Computed values

formula  space group  case  experiment  method  remark  result
Ga2Se3  I41md  -  Ga2Se3 (F-43m): refractive index 2.7 (Wemple-DiDomenico fit to the index from reflectance below the gap); Ga2Se3 (phase not stated): electronic permittivity 8.9  r²SCAN  -  mean electronic dielectric constant ε∞ 5.470; orientationally averaged refractive index in the long-wavelength limit 2.339; optical birefringence (extraordinary minus ordinary) -0.069
C₂₂H₂₄CuN₁₄O₆  No. 2  -  -  r2SCAN+rVV10  -  copper electric field gradient (Vzz) -5.04 ×10²¹ V/m²; EFG asymmetry parameter η at the Cu site 0.73; absolute value of eQV_zz/h at the copper nucleus 26.8 MHz; frequency of the uppermost Cu NQR line 14.6 MHz
molybdenum iridium boride Mo₂IrB₂  No. 58  (010)-oriented surface, top layer B, then Ir  -  r²SCAN  -  E_vac − EF 5.2 eV
Pd₆La₂SbP  No. 59  -  -  r²SCAN  -  ρλ along the worst axis 28.3 ×10⁻¹⁶ Ω m²
rubidium yttrium plutonium chloride RbYPuCl₆  No. 163  -  -  r2SCAN+U  -  5f-projected electron count per Pu site in the occupied bands 6.0; occupied Pu 5f band centre relative to the VBM -0.36 eV; 3p-projected electron count per Cl site in the occupied bands 5.5; occupied Cl 3p band centre relative to the VBM -5.67 eV
thallium chromium sulfide TlCr₅S₈  No. 12  V_{S}⁰ (site 3 of 4), periodic cell with 28 atoms  -  OFR2  not the ground state  M_tot per cell 32 μ_B; max. atomic spin moment ms 3.379 μ_B
TiSiGe  P2/c  -1.5% biaxial strain in the (010) plane  -  PBEsol  -  average volume per atom 14 Å³ per atom
lithium yttrium molybdenum oxide LiYMo₃O₈  No. 156  N_{O} (next to 1 Li), site fraction 1/24  -  AM05  -  calculated largest gap near EF 1.042 eV; calculated E_LUMO − E_HOMO 0.000 eV
magnesium zinc vanadium oxide MgZnV₂O₆  No. 8  -  -  r2SCAN+U  -  3d-projected electron count per Zn site in the occupied bands 9.9; occupied Zn 3d band centre relative to the VBM -5.81 eV; 3d-projected electron count per V site in the occupied bands 3.0; occupied V 3d band centre relative to the VBM -3.78 eV; 2p-projected electron count per O site in the occupied bands 5.1; occupied O 2p band centre relative to the VBM -4.19 eV
Co-Ni compound Co₄Ni  No. 71  -  Ni0.2Co0.8 (alloy, hcp, P63/mmc): saturation magnetisation 1.635 T  r2SCAN+SOC  -  spin magnetization μ₀M 1.78 T
cesium rubidium silver fluoride Cs₂RbAg₂F₇  No. 139  -  -  r²SCAN  -  absorption cross section per particle volume (C_abs/V) for a small sphere immersed in water, 400 to 700 nm 4.6 μm²/μm³; absorption cross section per particle volume (C_abs/V) for a small sphere immersed in water, 700 to 1350 nm 43 μm²/μm³
Nb₄Ta₄Mn₄MgO₂₄  No. 3  -  -  HSE06  -  calculated smallest valence-to-conduction band separation at the same k-point 1.36 eV
titanium tin oxide Ti₂SnO₆  No. 162  119Sn Mössbauer spectrum  -  r²SCAN  -  Sn IS vs. CaSnO₃ or SnO₂ 0.04 mm/s; quadrupole splitting ΔEQ of Sn 0.06 mm/s; tin electric field gradient (Vzz) -0.77 ×10²¹ V/m²; EFG asymmetry parameter η at the Sn site 0.00
ZrGeO₄  No. 141  holes  -  r2SCAN+SOC  -  Seebeck coefficient S at T = 900 K and doping concentration 1e+18 cm⁻³ 856 μV K⁻¹; Seebeck coefficient S at T = 900 K and doping concentration 1e+19 cm⁻³ 658 μV K⁻¹; Seebeck coefficient S at T = 900 K and doping concentration 1e+20 cm⁻³ 460 μV K⁻¹; Seebeck coefficient S at T = 900 K and doping concentration 1e+21 cm⁻³ 265 μV K⁻¹
In₂CdSe₂Te₂  No. 5  -  -  optB88-vdW  -  hole conductivity effective mass (directional harmonic mean) 0.153 m₀
strontium tin fluoride SrSnF₄  No. 129  holes  -  r2SCAN+SOC  -  maximum power factor divided by relaxation time at 300 K 22 ×10¹⁰ W/(m K² s); maximum power factor divided by relaxation time at 600 K 33 ×10¹⁰ W/(m K² s); maximum power factor divided by relaxation time at 900 K 39 ×10¹⁰ W/(m K² s)
NaSrPaO4  Imma  -  -  r²SCAN  -  me* along a 3.3 m₀; electron effective mass me* along the c direction 21 m₀; me*[010] 23 m₀
chalcopyrite SnCdP₂  No. 122  O_{P}  -  r2SCAN+rVV10 with HSE06 band edges  -  number of unpaired electrons in the +1 charge state 0.00; number of unpaired electrons in the 0 charge state 1; number of unpaired electrons in the -1 charge state 0.00
BaLaCuTe3  Cmcm  -  BaLaCuTe3 (Pnma): volume 32.60 Å³/atom (diffraction)  r2SCAN+rVV10  -  average volume per atom 33 Å³ per atom
rhenium bromide ReBr₄  No. 12  -  -  r2SCAN+rVV10  -  5d-projected electron count per Re site in the occupied bands 5.4; occupied Re 5d band centre relative to the VBM -3.25 eV; 4p-projected electron count per Br site in the occupied bands 5.2; occupied Br 4p band centre relative to the VBM -3.03 eV
FeRbO₆I  No. 149  -  -  HLE17  -  total magnetic moment per atom 0.2 μB per atom
Rb2SnH6  Fm-3m  -  -  AM05  -  electron effective mass m* 0.42 m₀
Hf5Ru6Al  Immm  -  -  r²SCAN  -  5d-projected electron count per Hf site in the occupied bands 2.8; mean energy of the filled hafnium 5d states measured from the Fermi level -2.77 eV; 4d-projected electron count per Ru site in the occupied bands 7.4; mean energy of the filled ruthenium 4d states measured from the Fermi level -2.44 eV; 3p-projected electron count per Al site in the occupied bands 2.1; mean energy of the filled aluminum 3p states measured from the Fermi level -3.30 eV
amorphous 63ZrO₂·31SiO₂·6HfO₂  -  -  -  r2SCAN+rVV10  a learned potential made the glass  Cahill-Pohl minimum thermal conductivity at 300 K 0.99 W m-1 K-1; Cahill-Pohl minimum thermal conductivity at high temperature 1.1 W m-1 K-1; longitudinal speed of sound 5.34 km s⁻¹; shear wave velocity 2.92 km s⁻¹
SrMgHgF6  P-31c  -  -  r2SCAN shifted to the HSE06 gap  -  refractive index perpendicular to the c axis at 589 nm 1.51; n (E ∥ c, λ = 589 nm) 1.48
thallium tin lead sulfide Tl₂SnPbS₃  No. 8  -  -  mBEEF  doubtful: it includes the strain energy of another functional's geometry  E_f -0.4 eV atom⁻¹
potassium thallium niobium chloride KTlNbCl₆  No. 163  -  -  r2SCAN+rVV10  -  formation energy relative to the convex hull 65 meV per atom; atomization energy per atom 3.65 eV atom⁻¹; density 3.35 g/cm^3; ΔEf with SOC -1.642 eV atom⁻¹
GeSe₂  No. 122  constrained to the GeS₂ lattice  unstrained GeSe2 (amorphous): optical gap 2.2 eV (optical absorption)  HSE06  -  calculated band gap Eg 2.2 eV
GeRuTe  No. 14  -  -  r²SCAN  -  average volume per atom 19 Å³ per atom
copper gold gallium oxide CuAuGa₂O₄  No. 187  Ga_{Cu}, Δμ at the growth limit of lowest defect ΔHf  -  r2SCAN with HSE06 band edges  further charges may be stable  defect formation energy ΔHD,q (q = +2, EF = EV) 2.42 eV; defect formation energy ΔHD,q (q = +1, EF = EV) 2.56 eV; defect formation energy ΔHD,q (q = 0, EF = EV) 3.29 eV
Ba₂BN₂F  No. 62  -  -  HSE06  -  calculated band gap Eg 3.7 eV
CrRu4Al3  I4/mmm  -  -  r²SCAN  -  imaginary part of the interband dielectric function at 3 eV 16; imaginary part of the interband dielectric function at 5 eV 8.0